Reported measurements

CsSmO2 (P63/mmc, Z = 2, diffraction) by measurement -> cell volume V 156 Å³
U3As4 (Th3P4 type, I-43d, Z = 4) by measurement -> cell volume V 619 Å³